DFT results

Formula  Space group  Case  lab value  Theory  Remark  Result
TlGdSeS  R3m  -  -  r2SCAN+rVV10  -  volume 27.7 A^3/atom
monoclinic ScTaO4 (010)/rhombohedral Ga2O3 (10-11) junction  -  -  -  r2SCAN+rVV10 with HSE06 band edges  -  valence band offset (ScTaO4 relative to Ga2O3) 0.41 eV; conduction band offset (ScTaO4 relative to Ga2O3) 1.57 eV
HfTe3  Cmcm  -  -  r2SCAN+rVV10  -  interband part of Im ε(ω) at a photon energy of 0.5 eV 12; interband part of Im ε(ω) at a photon energy of 0.75 eV 16; interband part of Im ε(ω) at a photon energy of 1 eV 15; interband part of Im ε(ω) at a photon energy of 1.25 eV 12; interband part of Im ε(ω) at a photon energy of 1.5 eV 14; interband part of Im ε(ω) at a photon energy of 2 eV 7.2
amorphous Zr18.18Al18.18O63.64  -  cerium substitutional on zirconium (CeZr), arithmetic mean over sites  -  DFT-r2SCAN  the same calculation in HSE06 failed its lab check; a learned potential made the glass  transition level ε(0/+) measured from the VBM 0.07 eV; transition level ε(−/0) measured from the VBM 2.55 eV
CeRhAs (cerium rhodium arsenide)  Pnma, orthorhombic  -  bulk modulus = 70 GPa (250 K, synchrotron powder XRD in a diamond anvil cell to 2.5 GPa)  r2SCAN, Reuss's bound at 300 K  -  bulk modulus B0 80 GPa
Ra2CaRuO6  Fm-3m  -  -  DFT-r2SCAN  -  modulus of the Ru atomic spin moment with SO coupling 1.05 Bohr magnetons
SrSi7N10  Pc  -  -  DFT-r2SCAN  -  bulk modulus B0 165 GPa
NaLiTiF6 (sodium lithium titanium fluoride)  P312, trigonal  -  -  DFT-PBEsol  -  static relative permittivity 12.7
intermetallic Zr2NiPt9  P4/mmm, tetragonal  -  -  DFT-r2SCAN  -  largest sphere-integrated spin magnetic moment 1.33 Bohr magnetons
KNpB12  Fm-3m  -  -  DFT-r2SCAN  -  Np 6d contribution to N(EF) in states per eV per Np atom 0.034; Np 5f contribution to N(EF) in states per eV per Np atom 0.11; B 2p contribution to N(EF) in states per eV per B atom 0.025
Ti3BiN (titanium bismuth nitride)  Cmcm, orthorhombic  -  -  DFT-r2SCAN  -  Ti 3d electron count per atom (filled states) 2.8; DOS-weighted average of E − EF over occupied Ti 3d states -2.01 eV; Bi 6s electron count per atom (filled states) 1.7; DOS-weighted average of E − EF over occupied Bi 6s states -12.05 eV; Bi 6p electron count per atom (filled states) 3.7; DOS-weighted average of E − EF over occupied Bi 6p states -3.75 eV
Y3Sc2Ga2N7  R-3m  -  -  DFT-PBEsol  -  average electron effective mass 0.31 m_0
Ti3Sn7O20 (titanium tin oxide)  Cmmm, orthorhombic  hydrogen at an interstitial site (H_i)  -  r2SCAN with HSE06 band edges  further charges may be stable  emission linewidth at room temperature for hole capture by the 0 charge state 0.59 eV
MgPb2Sn2S5  Imm2  -  -  DFT-r2SCAN  -  formation energy -0.73 eV per atom
CsCoF3 (cesium cobalt fluoride)  C2/m, monoclinic  -  -  DFT-HSE06  -  calculated direct band gap 4.85 eV
wurtzite MgTe  P63mc  -  band gap = 3.49 eV (β, wurtzite, direct)  DD-RSH-CAM  -  calculated VBM–CBM gap 3.67 eV
Bi2Pd7SbAs2  I4/mmm, tetragonal  -  -  DFT-r2SCAN  -  Pd 4d electron count per atom (filled states) 9.3; DOS-weighted average of E − EF over occupied Pd 4d states -3.44 eV; Bi 6s electron count per atom (filled states) 1.8; DOS-weighted average of E − EF over occupied Bi 6s states -10.95 eV; Bi 6p electron count per atom (filled states) 3.0; DOS-weighted average of E − EF over occupied Bi 6p states -3.04 eV
Na6CdCl8 (sodium cadmium chloride)  Fm-3m, cubic  hydrogen at an interstitial site (H_i), Δμ at the growth limit of lowest defect ΔHf  -  r2SCAN with HSE06 band edges  -  formation energy in the +1 charge state with the Fermi level at the valence band maximum -0.87 eV; formation energy in the 0 charge state with the Fermi level at the valence band maximum 2.42 eV; formation energy in the -1 charge state with the Fermi level at the valence band maximum 6.28 eV
Sr4GeSb  C2/c, monoclinic  -  -  DFT-r2SCAN  -  total magnetic moment per atom 0.05 μB per atom
Zr3Al4C6 (zirconium aluminum carbide)  R-3m, rhombohedral  -  -  DFT-r2SCAN  -  shear modulus 144 GPa; Young's modulus 347 GPa; Poisson coefficient 0.21; ρ 4.76 g/cm3; bulk modulus −V(∂P/∂V) 199 GPa; universal anisotropy index (5G_V/GR + KV/KR − 6) 0.03
Y2BaSi3O10  P21/m, monoclinic  evaluated at temperature T = 600 K  -  DFT-r2SCAN  -  median phonon mean free path for heat conduction 11 nm; κ-weighted median phonon speed 2.6 km s⁻¹; median lifetime of the phonons responsible for heat conduction 4.0 ps
Tl5AsSe4Br2  Amm2, orthorhombic  -  -  r2SCAN+rVV10  -  magnitude of the Br quadrupole coupling constant 55.0 MHz; highest NQR transition frequency for Br 27.5 MHz
intermetallic LaYAu3  Cmcm, orthorhombic  -  -  DFT-r2SCAN  -  average net Bader charge per La atom 1.66 e; average net Bader charge per Y atom 1.77 e; average net Bader charge per Au atom -1.14 e
rhombohedral BiAlO3 (11-20) on cubic GaSb (110)  -  -  -  r2SCAN+rVV10  -  smallest cross-interface atomic separation 1.90 Å